With BEEF-vdW, we obtain for Cu2CdSiS4 (space group Pmn21) a cell volume per atom of 20.0 Å3/atom. In the lab, it shows a volume of 19.24 Å³/atom (diffraction). Calculations on Ca4Hg3Sb (calcium mercury antimonide) (space group I4/mmm) with r2SCAN yield a cell volume per atom of 27.1 Å3/atom. With r2SCAN, we obtain for LaYMgO4 (lanthanum yttrium magnesium oxide) (space group Pnma) a cell volume per atom of 15.5 Å3/atom. With r²SCAN+rVV10, we obtain for CuAuSe (copper gold selenide) (space group Pbcm) a cell volume per atom of 19.8 Å3/atom. Calculations on Ni3Ge (space group I4/mmm) with r2SCAN yield a cell volume per atom of 11.0 Å3/atom. With r2SCAN, we obtain for intermetallic Mg2RuGa3 (space group P6_3/mmc) a cell volume per atom of 16.5 Å3/atom. Calculations on a disordered solid solution of InxGa1−xSe (x = 0.75) (space group P6_3/mmc) with r²SCAN+rVV10 yield a cell volume per atom of 28.3 Å3/atom. Calculations on intermetallic La2Co2In (space group Immm) with r2SCAN yield a cell volume per atom of 23.1 Å3/atom. Calculations on K2Sr2PuO6 (potassium strontium plutonium oxide) (space group C2/m) with r²SCAN+U yield a cell volume per atom of 18.9 Å3/atom. Calculations on intermetallic Co2Cu2Al (space group I4/mmm) with PET-OMat-S (machine-learned potential) yield a cell volume per atom of 11.5 Å3/atom. Calculations on SrScAgSe3 (strontium scandium silver selenide) (space group Cmcm) with r2SCAN yield a cell volume per atom of 24.1 Å3/atom. With r2SCAN, we obtain for Ti7N8 (titanium nitride) (space group R3m) a cell volume per atom of 9.9 Å3/atom. Calculations on CaCdOS (space group P6_3mc) with SG4 yield a cell volume per atom of 19.2 Å3/atom. Calculations on K3Cu2MgCl9 (potassium copper magnesium chloride) (space group P-3m1) with r2SCAN yield a cell volume per atom of 23.1 Å3/atom. Calculations on Ca4PrO(BO3)3 (space group Cm) with PBEsol yield a cell volume per atom of 12.7 Å3/atom. Measurements on it find a volume of 13.05 Å³/atom (296 K, diffraction). Calculations on RbCo2O3 (space group R-3m) with PBE+U yield a cell volume per atom of 15.5 Å3/atom.